compound  space group  system  theory  volume [Å³ per atom]  observed
Na2LiScCl6  R3  -  DFT (r2SCAN)  23  -
XeF2  I4/mmm  -  r2SCAN+D4  21  -
Sc2OS2  P4/nmm  +2.4% biaxial strain in the (001) plane  TM  18  -
Hf3Co4Ge2Si2  Immm  -  DFT (r2SCAN)  14  -
Lu3Bi(BO3)4  R3  -  DFT (r2SCAN)  12  -
Hf3S3SeTe2  P31m  -  r2SCAN+D3(BJ)  26  -
Sc4AlGa3  Cm  at p = 5 GPa  hybrid DFT (HSE06)  19  -
α-Bi2SeO5  Aem2  +3% biaxial strain in the (001) plane  r2SCAN+D3(BJ)  17  unstrained Bi2SeO5 (Aem2): volume 15.91 Å³/atom (293 K, diffraction)
CaNbB4  P6/mmm  -  r2SCAN+D3(BJ)  10  -
C17H19MnO2  P-1  -  r2SCAN+rVV10  9  -
HfCoPdIn  P4/nmm  -  DFT (PBEsol)  16  -
CrAu8In2  Immm  -  DFT (r2SCAN)  19  -
CsScGeCl6  P312  -  r2SCAN+rVV10  33  -
purple gold (AuAl2)  -  -  DFT (r2SCAN)  18  volume 18.00 Å³/atom (diffraction)
Fe4Pd3Ni  I4/mmm  under biaxial strain of +0.8% in the (001) plane  SevenNet-l3i5 (machine-learned potential)  13  -
YPd2Al  P63/mmc  -  hybrid DFT (HSE06)  19  -